With r2SCAN shifted to the HSE06 gap, we obtain for Cr2Ag2AsS6 [No. 12] a refractive index n (λ → ∞) of 3.08, an ion-clamped dielectric constant of 9.46, a refractive index n (λ = 589 nm) of 3.89, a static electronic birefringence of 0.273, a 589 nm birefringence of 1.036 and a direct absorption edge (α = 1 μm⁻¹) of 1.21 eV.
Calculations on a Pt2YbB(11-20) slab [No. 180] (6.2 Å thick film) with r2SCAN (remark: doubtful) yield a density of electronic states g(E) within roughly 0.2 eV on either side of the Fermi level of 3.122 states/eV per atom.
With r2SCAN shifted to the HSE06 gap, we obtain for Cr3InZn2S8 [No. 166] a calculated offset of the absorption onset above the band gap of 0.23 eV, a direct absorption edge (α = 10 μm⁻¹) of 2.84 eV, a direct optical absorption coefficient α at λ = 589 nm of 0.00 per μm and a theoretical maximum power conversion efficiency of a 0.5 μm thick solar cell from direct absorption of 7.8 %.
Calculations on a bilayer with SnS2 on top of HfS2 with r2SCAN+rVV10 with HSE06 band edges (remark: this method failed a lab check: barrier for holes) yield a valence band step from SnS2 to HfS2 of 0.504 eV.
Calculations on In8CuY2 [No. 123] with r2SCAN yield an Y-site V_zz of -0.17 ×10²¹ V/m², an EFG asymmetry parameter η at the Y site of 0.00, a Cu-site V_zz of 0.38 ×10²¹ V/m², an EFG asymmetry parameter η at the Cu site of 0.00, a Cu NQCC (absolute value) of 2.01 MHz and a highest NQR transition frequency for Cu of 1.01 MHz.
With r2SCAN+DMFT at 600 K, we obtain for Ni4O5 [No. 87] (double counting: following, bands: r2scan, kelvin: 600) a relative change in resistivity for a tenfold reduction in the assumed scattering rate of 7 % and a paramagnetic DMFT electronic thermal conductivity at 600 K of 4.9 W m⁻¹ K⁻¹.
Calculations on Al2PtIr [No. 65] with r2SCAN (remark: metallic, and in good metals electrons carry most of the heat) yield a B/G of 2.21, a longitudinal wave velocity of 5.28 km/s, a transverse acoustic velocity of 2.81 km/s, a Debye velocity of 3.13 km/s, a T_Debye of 388 K and an amorphous limit of the lattice thermal conductivity of 1.0 W m⁻¹ K⁻¹.
Calculations on CeLa3Tl4Se8 [No. 166] with r2SCAN+rVV10 yield a magnetic moment per atom of 0.06 μ_B/atom.
With r2SCAN, we obtain for Al2AgCr [No. 51] a ρ of 5.73 g/cm3, a formation energy with respect to competing phases of 53 meV/atom, an E_coh of 3.50 eV/atom and a N(E_F) of 0.23 per eV per atom.
With r2SCAN+rVV10, we obtain for CuRhO2 (10-14) (R-3m) deposited on KO (010) (Cmce) a shortest interatomic distance across the interface of 2.53 Å.
With HSE06, we obtain for a configurationally random alloy of Cd0.875Mg0.125GeAs2 [No. 122] a calculated band gap E_g of 0.65 eV.
With r2SCAN+U, we obtain for TiVO4 [P2/c] a highest magnetic moment on any atom of 0.79 μ_B, a magnetic polarization J of 0.19 T and an energy of the lowest non-ferromagnetic order relative to the ferromagnetic state of 2.4 meV per magnetic atom.
With r2SCAN+rVV10, we obtain for Ni3Ge (111) (Pm-3m) deposited on BN (0001) (P63/mmc) a shortest interatomic distance across the interface of 3.18 Å and an interface dipole of 1.04 eV.
Calculations on Li3AlMo2O14As2 [No. 2] with r2SCAN shifted to the HSE06 gap yield a refractive index n (λ → ∞) of 1.97, an ion-clamped dielectric constant of 3.88, a refractive index n (λ = 589 nm) of 2.02, a static electronic birefringence of 0.186, a 589 nm birefringence of 0.212 and a reciprocal dispersive power of 26.
With r2SCAN+rVV10, we obtain for SrLa2Te4 [I-42d] a centre of gravity of the occupied Te 5p states with respect to the top of the valence band of -1.91 eV.
Calculations on Zn2HgO3 [No. 43] with r2SCAN yield an elastic stiffness C44 of 37.6 GPa, an elastic stiffness C55 of 40.3 GPa and an elastic stiffness C66 of 13.9 GPa.
Calculations on Pt3Ti2ZrSi3 [No. 156] (ε_biax = -2% in the (0001) plane) with PBEsol0 yield a calculated lowest direct band-gap energy E_dir of 2.907 eV.
With PET-OMat-S (machine-learned potential), we obtain for calcium fluoride [No. 225] (ε_biax = +2% in the (110) plane) a ΔE vs. the undeformed cell of 4.616 meV/atom and a ⟨σ_∥⟩ (tension positive) of 2.548 GPa.
With r2SCAN+U, we obtain for the (0001) surface of NiPtO3 [R-3] (ending in Ni over 3 O, from the bulk band edges) a surface EA of 3.26 eV.
Calculations on Ba3O2Cl2 [No. 12] with r2SCAN+rVV10 yield an average volume per atom of 29.9 A^3/atom.
Calculations on P63/mmc Zr2N2S(0001) on P-3m1 Hf2N2S(0001) with r2SCAN+rVV10 yield a separation work of 3.35 J/m², a shortest interatomic distance across the interface of 2.17 Å and an interface dipole of -0.45 eV.
Calculations on GePoO4 [No. 141] with r2SCAN yield an energy separation between the two highest valence bands of 0.00 eV.
With r2SCAN+rVV10, we obtain for Sc2Rb3Cl9 [No. 167] an average Bader volume per Rb atom of 27.8 Å^3, an average Bader volume per Sc atom of 9.6 Å^3 and an average Bader volume per Cl atom of 31.0 Å^3.
With r2SCAN, we obtain for Ni2Zn3Ge [Fd-3m] a Zn NQCC (absolute value) of 17.6 MHz, a highest NQR transition frequency for Zn of 5.22 MHz, a Ge-site V_zz of -13.5 ×10²¹ V/m², an EFG asymmetry parameter η at the Ge site of 0.00, a Ge NQCC (absolute value) of 63.9 MHz and a highest NQR transition frequency for Ge of 10.6 MHz.
With HSE06, we obtain for LaAu2Cu2 [I4/mmm] a K_0 of 89 GPa.
Calculations on a Sm-for-La substitution (SmLa) in Y7LaO12 [No. 15] (defect formation energy minimized over growth conditions) with r2SCAN with HSE06 band edges yield a formation energy (charge 0, Fermi level at VBM) of -0.08 eV, a formation energy (charge -1, Fermi level at VBM) of 5.14 eV and a formation energy (charge -2, Fermi level at VBM) of 10.82 eV.
With r2SCAN with HSE06 band edges, we obtain for the N self-interstitial (N(i)) in AlGaN2 [No. 26] (remark: further charges may be stable) a ZPL for capture of a valence-band hole (initial charge state 0) of 2.31 eV, a d_FC (hole capture, initial charge state 0) of 1.45 eV, a mean phonon energy ħω for hole capture at q = 0 of 68 meV, a lower limit on the Huang–Rhys factor for hole capture by a center of charge 0 of 21.2, a classical barrier ΔE_b for non-radiative hole capture in the 0 charge state of 0.13 eV and a PL band maximum ħω_max for radiative capture of a VBM hole in charge state 0 of 0.87 eV.
With r2SCAN, we obtain for Al8Cr3 [No. 12] a logarithmic derivative of the magnetic moment with respect to volume of 1.30 and an inverse volume compressibility of 97.0 GPa.
When SrHfO3 (Pnma) is measured, the band gap is 6.1 eV (film, spectroscopic ellipsometry). With TPSSh, we obtain for strontium hafnate [No. 63] (ε_biax = -1% in the (001) plane) a calculated lowest direct band-gap energy E_dir of 4.905 eV.
With r2SCAN, we obtain for CdAgCs2F6 [No. 139] an energy offset ΔE to the next same-spin valence band of 0.11 eV.
With r2SCAN+rVV10, we obtain for CsLiCeCl6 [P-31c] a centre of gravity of the occupied Cl 3p states with respect to the top of the valence band of -0.88 eV.
With r2SCAN+rVV10, we obtain for La3PS2 [No. 71] a distance between the nearest lanthanum and phosphorus atoms of 2.94 Å and a distance between the nearest lanthanum and sulfur atoms of 2.96 Å.